Computed values

[r²SCAN shifted to the HSE06 gap] TcNaCsF6 (P-31c): refractive index at long wavelengths = 1.44, electronic permittivity = 2.08, refractive index at 589 nm = 1.45, birefringence at long wavelengths = 0.003, birefringence at 589 nm = 0.004, Abbe number = 60
[r2SCAN] Cu3S2 (R32): site moments (Cu) = 0.17 μB, site moments (S) = 0.14 μB
[r²SCAN+U] Cr3O4 (I41/amd): formation energy = -2.18 eV/atom [experiment: Cr3O4 (phase not stated): formation enthalpy = -1417.5 kJ/mol (298 K)]
[HSE06] ScTiSbO6 (P-31c), (0001) surface, ending in half a plane of Sc over 3 O, from the bulk band edges: surface ionization energy = 9.49 eV
[r2SCAN] Mg3Li12Si4 (I-43d): absorption of a small sphere in water (400 to 700 nm) = 13 μm²/μm³, absorption of a small sphere in water (700 to 1350 nm) = 5.0 μm²/μm³
[r2SCAN] FeAl5 (Pmma): interband ε2 (0.5 eV) = 54, interband ε2 (0.75 eV) = 57, interband ε2 (1 eV) = 44, interband ε2 (1.25 eV) = 37, interband ε2 (1.5 eV) = 43, interband ε2 (2 eV) = 40
[r2SCAN] Al3AuV4 (Immm): formation energy = -0.24 eV/atom
[r²SCAN+U] Mn3Sr2O8 (C2/m), at a temperature of 600 K: median free path (heat carriers) = 30 nm, median speed (heat carriers) = 3.4 km/s, median lifetime (heat carriers) = 6.9 ps
[PBEsol+DMFT] AlFeCo2 (Fm-3m): theoretical band gap = 0.00 eV
[r²SCAN with HSE06 band edges] monoclinic WZnO4, Nb-for-W substitution: emission width at 300 K (electron capture at charge 0) = 0.63 eV
[r²SCAN+D3] hexagonal ZnS: isotropic shear modulus = 35.2 GPa, isotropic Young's modulus = 92.4 GPa, isotropic Poisson's ratio = 0.310, elastic constant C11 = 131 GPa, elastic constant C12 = 61.9 GPa, elastic constant C13 = 47.4 GPa [experiment: shear modulus = 33.3 GPa (single crystal), Young's modulus = 87.3 GPa (single crystal), Poisson's ratio = 0.31 (single crystal), C11 = 131.2 GPa, C12 = 59 GPa (single crystal, ultrasonic), C13 = 45 GPa (wurtzite (2H), single crystal, 298 K)]
[r2SCAN] SnIrCa (P4/nmm): formation energy = -0.61 eV/atom
[r2SCAN] Ag3B6O10I (Pnma): electron density of states mass = 0.69 m_e, effective density of conduction states at 300 K = 1.4e+19 per cm³, distance to the next conduction band = 0.57 eV, hole mass = 3.2 m_e, hole density of states mass = 4.5 m_e, effective density of valence states at 300 K = 2.4e+20 per cm³
[r2SCAN] Tc4Ti3U (Pmmm): magnetic moment = 0.00 μB/atom
[r²SCAN+U] MoCrO4 (I4_1md): electron density of states mass = 3.0 m_e, effective density of conduction states at 300 K = 1.3e+20 per cm³, distance to the next conduction band of its spin = 0.26 eV, distance to the conduction bottom of the other spin = 0.85 eV, hole mass = 1.8 m_e, hole density of states mass = 1.7 m_e
[r²SCAN+rVV10] Nb3B2(110) (P4/mbm) on top of yttrium orthosilicate (20-1) (C2/c): shortest distance across = 2.09 Å, interface dipole = 2.13 eV
[r2SCAN] Ga5Pt11 (P2/m): nearest neighbours (Pt–Ga) = 2.53 Å, nearest neighbours (Pt–Pt) = 2.73 Å
[r2SCAN] MgB6H5 (Imma): bulk modulus = 8 GPa
[self-consistent phonons (a learned potential corrected by r²SCAN, on DFT's structure as the potential relaxed it when warm)] Ca2PF (Pmmn): temperature from which it is stable by SCPH in a potential corrected to r2SCAN = 0.0 K, anharmonicity σ, without zero-point motion, at 300 K by SCPH in a potential corrected to r2SCAN = 0.24, static frequency of the softest mode that doubles the cell at 300 K by SCPH in a potential corrected to r2SCAN = 55 cm⁻¹, static frequency of the lowest optical mode at Γ at 300 K by SCPH in a potential corrected to r2SCAN = 97 cm⁻¹, static frequency of the lowest optical mode at Γ, if it's polar, at 300 K by SCPH in a potential corrected to r2SCAN = 97 cm⁻¹, lowest static frequency in the superlattice at 300 K by SCPH in a potential corrected to r2SCAN = 55 cm⁻¹
[HSE06] NbLuSi (P4/nmm) (remark: without LO-TO splitting): highest zone-center phonon = 327 cm-1
[r2SCAN] Au2Pd3 (P2_1/m): mean energy of a set of vacancies = 1.06 eV
[r²SCAN+rVV10] ZnY2Te (R-3m): field gradient Vzz (Te) = 4.06 ×10²¹ V/m², field gradient's asymmetry (Te) = 0.00
[r2SCAN] IrO3 (R-3c), (10-11)-oriented surface: surface energy = 1.20 J/m2
[r²SCAN+rVV10] silver(111) (Fm-3m) on top of dicalcium silicide (011) (Pnma), coincidence cell 2: shortest distance across = 2.64 Å, interface dipole = 2.19 eV
[r2SCAN] Pd3Sc4 (R-3m): nearest neighbours (Sc–Pd) = 2.79 Å
[HSE06] beta-Si3N4 (P63/m), P on Si's site next to a vacancy of Si (remark: the host may rearrange around P_Si–v_Si(-1); P_Si–v_Si can rearrange into a lower defect; v_Si can rearrange into a lower defect): binding energy (positive if they attract) (P_Si(+1) + v_Si(-2) → P_Si–v_Si(-1)) = 2.00 eV
[r2SCAN] ZrAgTeO6 (C2/c): mean Bader charge (Ag) = 1.12 e, mean Bader charge (Zr) = 2.68 e, mean Bader charge (Te) = 3.43 e, mean Bader charge (O) = -1.21 e
[r²SCAN+rVV10] a-As44In18S38 (remark: a learned potential made the glass): harmonic heat capacity (100 K) = 0.231 J/(g K), harmonic heat capacity (150 K) = 0.291 J/(g K), harmonic heat capacity (200 K) = 0.323 J/(g K), harmonic heat capacity (250 K) = 0.341 J/(g K), harmonic heat capacity (300 K) = 0.352 J/(g K), harmonic heat capacity (400 K) = 0.363 J/(g K)
[r2SCAN] SnAg5Se6 (C2/m): states at the Fermi level = 0.44 per eV per atom
[r²SCAN+rVV10] C15H15FN2O2 (P-1): formation energy = -0.20 eV/atom
[r²SCAN+rVV10 with HSE06 band edges] PdSeO3 (C2/m), Cu interstitial, in equilibrium with the competing phases the host would decompose into (remark: further charges may be stable): formation energy with Fermi level at valence band top (charge +1) = 0.72 eV
[PBEsol] InAg2ScO4 (P-3m1): formation energy = -1.69 eV/atom